According to SevenNet-0 (machine-learned potential), cubic TiNbMoRh (F-43m, cubic) has a longitudinal acoustic velocity (polycrystalline average) of 5.262 km s⁻¹, a polycrystalline transverse sound velocity of 1.780 km s⁻¹ and an elastic Debye temperature θD of 239.7 K. In the lab, Al (Fm-3m) shows a longitudinal speed of sound of 6350 m/s (ultrasonic), a transverse speed of sound of 3.111 km/s (298 K, quasi-isotropic) and a Debye temperature of 428 K (low-temperature value). At the PBEsol level, Al (aluminium) (remark: doubtful) shows a longitudinal acoustic velocity (polycrystalline average) of 6.658 km s⁻¹, a polycrystalline transverse sound velocity of 3.325 km s⁻¹ and an elastic Debye temperature θD of 438.4 K. At the MACE-MPA-0 (machine-learned potential) level, CaCd (Pm-3m) (on the lattice of SrCd) shows a longitudinal acoustic velocity (polycrystalline average) of 2.824 km s⁻¹, a polycrystalline transverse sound velocity of 1.837 km s⁻¹ and an elastic Debye temperature θD of 185.2 K. According to PBE, SiGe7 (P-43m) has a longitudinal acoustic velocity (polycrystalline average) of 5.112 km s⁻¹, a polycrystalline transverse sound velocity of 3.118 km s⁻¹ and an elastic Debye temperature θD of 357.3 K. When NbFeSb (F-43m) is measured, the Debye temperature is 375 K (polycrystal, calorimetric, C/T vs T² fit below 11 K). At the PET-OMAD-S (machine-learned potential) level, niobium iron antimonide half-Heusler shows a longitudinal acoustic velocity (polycrystalline average) of 5.314 km s⁻¹, a polycrystalline transverse sound velocity of 2.846 km s⁻¹ and an elastic Debye temperature θD of 367.7 K. In the lab, PbSe (Fm-3m) at ambient pressure shows a longitudinal speed of sound of 3200 m/s, or 3.2 km/s (300 K, ultrasonic pulse-echo) and a transverse speed of sound of 1750 m/s (300 K, ultrasonic pulse-echo). In the lab, PbSe (rock-salt, Fm-3m) at ambient pressure shows a Debye temperature of 141 K. At the PBE level, rock-salt PbSe (Fm-3m) (at 6 GPa) shows a longitudinal acoustic velocity (polycrystalline average) of 3.625 km s⁻¹, a polycrystalline transverse sound velocity of 1.929 km s⁻¹ and an elastic Debye temperature θD of 213.8 K. At the PET-OMat-S (machine-learned potential) level, cubic Hf3SiN4 (Pm-3m, cubic) shows a longitudinal acoustic velocity (polycrystalline average) of 5.552 km s⁻¹, a polycrystalline transverse sound velocity of 2.882 km s⁻¹ and an elastic Debye temperature θD of 425.1 K. As measured, TiRh3 (Pm-3m) has a Debye temperature of 526 K (calorimetric). According to PET-OMAD-S (machine-learned potential), L12 TiRh3 has a longitudinal acoustic velocity (polycrystalline average) of 6.141 km s⁻¹, a polycrystalline transverse sound velocity of 3.479 km s⁻¹ and an elastic Debye temperature θD of 481.5 K. At the PBEsol level, cubic GeC7 (P-43m, cubic) shows a longitudinal acoustic velocity (polycrystalline average) of 12.89 km s⁻¹, a polycrystalline transverse sound velocity of 8.360 km s⁻¹ and an elastic Debye temperature θD of 1422 K. According to PBEsol, cubic Li3Cu (Pm-3m, cubic) has a longitudinal acoustic velocity (polycrystalline average) of 4.326 km s⁻¹, a polycrystalline transverse sound velocity of 2.280 km s⁻¹ and an elastic Debye temperature θD of 309.6 K. At the PBEsol level, tetragonal CoPdNi (I4mm, tetragonal) shows a longitudinal acoustic velocity (polycrystalline average) of 5.785 km s⁻¹, a polycrystalline transverse sound velocity of 3.069 km s⁻¹ and an elastic Debye temperature θD of 447.3 K. According to PBEsol, rock salt calcium monosulfide (Fm-3m, cubic) has a longitudinal acoustic velocity (polycrystalline average) of 6.627 km s⁻¹, a polycrystalline transverse sound velocity of 3.957 km s⁻¹ and an elastic Debye temperature θD of 462.5 K. According to LDA, cubic Ti4C3N (Pm-3m, cubic) has a longitudinal acoustic velocity (polycrystalline average) of 10.52 km s⁻¹, a polycrystalline transverse sound velocity of 6.420 km s⁻¹ and an elastic Debye temperature θD of 996.3 K. Measurements on RbI (Fm-3m) find a longitudinal speed of sound of 2.24 km/s (298 K), a transverse speed of sound of 1.2 km/s (at 298 K) and a Debye temperature of 115 K (calorimetric, fit at T near theta/2). According to PBEsol, NaCl-type rubidium iodide has a longitudinal acoustic velocity (polycrystalline average) of 2.232 km s⁻¹, a polycrystalline transverse sound velocity of 1.206 km s⁻¹ and an elastic Debye temperature θD of 109.9 K. According to PBEsol, GeSiC2 (P-4m2) (-0.5% uniaxial strain along [001]) has a longitudinal acoustic velocity (polycrystalline average) of 9.575 km s⁻¹, a polycrystalline transverse sound velocity of 5.982 km s⁻¹ and an elastic Debye temperature θD of 880.8 K. Measurements on RbBr (Fm-3m) find a longitudinal speed of sound of 2.585 km/s (rock salt, single crystal, 295 K, Hill average of single-crystal constants, ultrasonic pulse), a transverse speed of sound of 1.4 km/s (at 298 K) and a Debye temperature of 131 K (calorimetric, low-temperature limit). According to PBE, B1 rubidium bromide has a longitudinal acoustic velocity (polycrystalline average) of 2.535 km s⁻¹, a polycrystalline transverse sound velocity of 1.413 km s⁻¹ and an elastic Debye temperature θD of 133.5 K.